Within r2SCAN+rVV10, Rb₃Tl₃As₂ (Cmcm, orthorhombic) is found to have a volume of 34.1 Å³/atom. Within HSE06, HfTi₂PdNi₃As₄ (Pm, monoclinic) is found to have a volume of 15.4 Å³/atom. Y₆Ge₃AsS₂ (C2/m, monoclinic) was studied in r²SCAN, where its volume equals 24.0 Å³/atom. In experiments on unstrained VRh (P4/mmm), the volume is 13.58 Å³/atom (diffraction). Within r²SCAN, VRh (Cmmm, orthorhombic) (+3% biaxial strain in the (100) plane) is found to have a volume of 13.8 Å³/atom. MgLu₃Rh₃Cu₂ (Amm2, orthorhombic) (-0.8% biaxial strain in the (001) plane) was studied in PBEsol, where its volume equals 17.5 Å³/atom. Within PET-OMAD-S (machine-learned potential), MgGeAsP (I2₁2₁2₁, orthorhombic) is found to have a volume of 23.2 Å³/atom. Experiment gives AsSe (P21/c) a volume of 26.68 Å³/atom (diffraction). Within r2SCAN+rVV10, arsenic monoselenide (P3̄m1, trigonal) is found to have a volume of 23.0 Å³/atom. Within r²SCAN, Au₄GaSn (C2/m, monoclinic) is found to have a volume of 20.0 Å³/atom. ZrPdGa (P6₃/mmc, hexagonal) was studied in OFR2, where its volume equals 16.6 Å³/atom. Within r2SCAN+U+rVV10, Bi2MnCl8 (C2/m) is found to have a volume of 25.2 Å³/atom. Sr₂Au₂PAs (P6̄m2, hexagonal) was studied in rSCAN, where its volume equals 24.1 Å³/atom. SrPdO3 (P63mc) was studied in TPSS, where its volume equals 14.2 Å³/atom. Within MACE-MPA-0+D3(BJ) (machine-learned potential), TiClI3 (P63mc) is found to have a volume of 40.7 Å³/atom. La₂RuRh₃Ge₄ (P4̄m2, tetragonal) was studied in r²SCAN, where its volume equals 18.7 Å³/atom. Within r2SCAN+U, Sr₂NiF₆ (P4₂/mnm, tetragonal) is found to have a volume of 16.2 Å³/atom. Measurements on CdGa2S4 (I-4) find a volume of 22.37 Å³/atom (diffraction). defect chalcopyrite cadmium thiogallate was studied in LDA, where its volume equals 21.2 Å³/atom.